Calculated properties

compound	symmetry	theory	result	expt.
ZnBeGe2N4	I-4	hybrid DFT (HSE06)	calculated smallest valence-to-conduction band separation at the same k-point 3.83 eV	-
Ag₂KAsSe₃S	Cm	hybrid DFT (HSE06)	calculated smallest valence-to-conduction band separation at the same k-point 1.52 eV; calculated energy gap including spin-orbit interaction 1.26 eV	-
KIO₃	R3c	DFT (r2SCAN)	calculated smallest valence-to-conduction band separation at the same k-point 3.33 eV	KIO3 (P1): optical gap = 4.02 eV (single crystal, 298 K, optical absorption edge)
chalcopyrite MgSiAs₂	-	r2SCAN0	calculated smallest valence-to-conduction band separation at the same k-point 2.62 eV; D_calc 3.64 g/cm³; E_compound − E_competing phases -27 meV atom⁻¹	band gap = 1.83 eV
C₁₀H₁₀N₄O₈U	P-1	hybrid DFT (HSE06)	calculated smallest valence-to-conduction band separation at the same k-point 4.06 eV; calculated energy gap including spin-orbit interaction 3.89 eV; calculated direct band gap with SOC 3.90 eV	-
SnTe	R3m	hybrid DFT (HSE06)	calculated smallest valence-to-conduction band separation at the same k-point 0.49 eV; calculated energy gap including spin-orbit interaction 0.36 eV	SnTe (Fm-3m): band gap = 0.18 eV; SnTe (rock-salt, Fm-3m): band gap = 0.3 eV (0 K, direct)
BaLiCsBr₄	P2₁/m	hybrid DFT (HSE06)	calculated smallest valence-to-conduction band separation at the same k-point 5.40 eV; calculated energy gap including spin-orbit interaction 5.33 eV	-
RuCa₂O₄	Pbca	hybrid DFT (HSE06)	calculated smallest valence-to-conduction band separation at the same k-point 2.08 eV	-